1. Sr2ScBiO6 [#148]: DFT-HSE06 calculated largest spacing between adjacent energy levels near the Fermi level 3.768 eV, calculated ε(lowest unoccupied) − ε(highest occupied) 3.768 eV
2. RbK2Ag3Sb2 [R-3m], neutral K vacancy, 32-atom cell: DFT-PBEsol calculated largest spacing between adjacent energy levels near the Fermi level 1.043 eV, calculated ε(lowest unoccupied) − ε(highest occupied) 0.000 eV
3. TlSnBr3 [#63]: DFT-HSE06 calculated largest spacing between adjacent energy levels near the Fermi level 2.365 eV, calculated ε(lowest unoccupied) − ε(highest occupied) 2.365 eV
4. monoclinic Cu2SiS3 [#9]: SOGGA calculated largest spacing between adjacent energy levels near the Fermi level 1.208 eV, calculated ε(lowest unoccupied) − ε(highest occupied) 1.208 eV; vs experiment: band gap 2.56 eV (powder)
5. In5AlP3As3 [#1], neutral P_i, 24-atom cell: DFT-HSE06 (remark: doubtful: a missing or small moment may come from starting with too little spin, or none) calculated largest spacing between adjacent energy levels near the Fermi level 0.261 eV, calculated ε(lowest unoccupied) − ε(highest occupied) 0.000 eV, total magnetic moment per cell 0.000 Bohr magnetons, largest on-site spin moment 0.000 Bohr magnetons
6. BaRuO4 [#14], N_O (site 4 of 4), 1 in 16: DFT-r2SCAN (remark: doubtful) calculated largest spacing between adjacent energy levels near the Fermi level 1.443 eV
7. MgCdZnO3 [#186], neutral Zn_Mg, 48-atom cell: DFT-HSE06 calculated largest spacing between adjacent energy levels near the Fermi level 2.037 eV, calculated ε(lowest unoccupied) − ε(highest occupied) 2.037 eV
8. Ba4N2FBr [R-3m], O substituting for N, 1 in 8: DFT-HSE06 calculated largest spacing between adjacent energy levels near the Fermi level 1.703 eV, calculated ε(lowest unoccupied) − ε(highest occupied) 0.000 eV
9. two-layer pseudowollastonite (monocalcium silicate), Zn_Si (site 2 of 2), 1 in 6: DFT-r2SCAN calculated largest spacing between adjacent energy levels near the Fermi level 3.948 eV, calculated ε(lowest unoccupied) − ε(highest occupied) 0.958 eV
10. double perovskite Cs2AgAuCl6 [#139]: DFT-HSE06 calculated largest spacing between adjacent energy levels near the Fermi level 1.992 eV, calculated ε(lowest unoccupied) − ε(highest occupied) 1.492 eV
11. RbBeI3 [#12], neutral V_I (3-fold site), 30-atom cell: DFT-r2SCAN calculated largest spacing between adjacent energy levels near the Fermi level 1.894 eV, calculated ε(lowest unoccupied) − ε(highest occupied) 1.894 eV
12. bridgmanite (MgSiO3) [Pnma], Fe substituting for Mg, 1 in 8: MVS (remark: doubtful) calculated largest spacing between adjacent energy levels near the Fermi level 2.385 eV; vs experiment: undoped MgSiO3 (enstatite, Pbca): band gap 8.8 eV (300 K, normal-incidence specular reflectance)
13. Zn2InPN4 [#31]: DSH calculated largest spacing between adjacent energy levels near the Fermi level 3.305 eV, calculated ε(lowest unoccupied) − ε(highest occupied) 3.305 eV
14. Mg2ZnSb2 [#156]: HSEsol (remark: doubtful: the step to a band edge, which was taken from another method's bands, may not hold here) calculated largest spacing between adjacent energy levels near the Fermi level 0.231 eV, calculated ε(lowest unoccupied) − ε(highest occupied) 0.231 eV
15. monoclinic distrontium silicate, Nb_Si, 1 in 4: DFT-HSE06 calculated largest spacing between adjacent energy levels near the Fermi level 3.286 eV, calculated ε(lowest unoccupied) − ε(highest occupied) 1.928 eV, total magnetic moment per cell 1 Bohr magnetons
16. orthorhombic LaGaO3 [Pnma], Ge substituting for O (site 1 of 2), 1 in 24: r2SCAN+rVV10 calculated largest spacing between adjacent energy levels near the Fermi level 2.155 eV, calculated ε(lowest unoccupied) − ε(highest occupied) 2.155 eV; vs experiment: undoped LaGaO3 (orthorhombic perovskite, Pnma): band gap 4.4 eV
17. trilithium nitride [#191], S_N, 1 in 8: BLYP+D3(BJ) (remark: doubtful: the moment doesn't fit the electron count, so bands are partly filled on this k-mesh) calculated largest spacing between adjacent energy levels near the Fermi level 1.094 eV, calculated ε(lowest unoccupied) − ε(highest occupied) 0.000 eV; vs experiment: undoped Li3N (P6/mmm): band gap 2.2 eV (300 K)
18. Cd7ZnTe8 [#156], neutral V_Te (site 3 of 8), 48-atom cell: DFT-HSE06 calculated largest spacing between adjacent energy levels near the Fermi level 1.422 eV, calculated ε(lowest unoccupied) − ε(highest occupied) 1.422 eV
19. NbVO5 [#31], Hf_Nb, 25% Hf: HISS calculated largest spacing between adjacent energy levels near the Fermi level 3.929 eV, calculated ε(lowest unoccupied) − ε(highest occupied) 3.929 eV, total magnetic moment per cell 1 Bohr magnetons, largest on-site spin moment 0.869 Bohr magnetons
20. Tl5Te2Br [#140]: TASK calculated largest spacing between adjacent energy levels near the Fermi level 1.279 eV, calculated ε(lowest unoccupied) − ε(highest occupied) 1.279 eV
21. SrMgC2O6 [R-3]: GW (G0W0@PBEsol) calculated largest spacing between adjacent energy levels near the Fermi level 8.215 eV, calculated ε(lowest unoccupied) − ε(highest occupied) 8.215 eV
22. YScN2 [#65], P_N (site 4 of 4), 1 in 24: HISS calculated largest spacing between adjacent energy levels near the Fermi level 1.275 eV, calculated ε(lowest unoccupied) − ε(highest occupied) 1.275 eV
23. CsVN2 [Fd-3m], neutral V vacancy, 32-atom cell: DFT-HSE06 calculated largest spacing between adjacent energy levels near the Fermi level 0.660 eV, calculated ε(lowest unoccupied) − ε(highest occupied) 0.000 eV, total magnetic moment per cell 5 Bohr magnetons, largest on-site spin moment 0.490 Bohr magnetons
24. γ-indium(II) selenide, Li_In (site 1 of 2), 25% Li: HSEsol calculated largest spacing between adjacent energy levels near the Fermi level 1.004 eV, calculated ε(lowest unoccupied) − ε(highest occupied) 1.004 eV; vs experiment: undoped InSe (γ, R3m): band gap 1.26 eV (single crystal, 300 K, direct)
25. cadmium indium oxide [#141], Mo_Cd, 1 in 4: TASK (remark: doubtful: the moment doesn't fit the electron count, so bands are partly filled on this k-mesh) calculated largest spacing between adjacent energy levels near the Fermi level 2.361 eV, calculated ε(lowest unoccupied) − ε(highest occupied) 0.000 eV
26. SrMnSn [#129]: DFT-HSE06 calculated largest spacing between adjacent energy levels near the Fermi level 0.232 eV, calculated ε(lowest unoccupied) − ε(highest occupied) 0.232 eV, largest on-site spin moment 4.530 Bohr magnetons
27. BeCdZn2S4 [#160], neutral Cd_Zn (site 2 of 2), 32-atom cell: DFT-HSE06 calculated largest spacing between adjacent energy levels near the Fermi level 2.882 eV, calculated ε(lowest unoccupied) − ε(highest occupied) 2.882 eV
28. MgCd7Te8 [#121], In_Cd (site 3 of 3), 1 in 14: r2SCAN+rVV10 calculated largest spacing between adjacent energy levels near the Fermi level 1.050 eV, calculated ε(lowest unoccupied) − ε(highest occupied) 0.000 eV
29. LiH3NI [#4], Na_Li, 1 in 12: rVV10 calculated largest spacing between adjacent energy levels near the Fermi level 3.736 eV, calculated ε(lowest unoccupied) − ε(highest occupied) 3.736 eV
30. KCuC2 [P42/mmc]: RS-DDH calculated largest spacing between adjacent energy levels near the Fermi level 3.852 eV, calculated ε(lowest unoccupied) − ε(highest occupied) 3.852 eV
31. Ga8P3As4Sb [Pm], neutral Ga vacancy (site 3 of 8), 32-atom cell: r2SCAN+SOC calculated largest spacing between adjacent energy levels near the Fermi level 0.461 eV, calculated ε(lowest unoccupied) − ε(highest occupied) 0.000 eV
32. Pb4SSeTe2 [R-3m], neutral Te-on-Pb antisite (next to 3 Se and 3 Te), 32-atom cell: GW (G0W0@r2SCAN) calculated largest spacing between adjacent energy levels near the Fermi level 0.464 eV, calculated ε(lowest unoccupied) − ε(highest occupied) 0.464 eV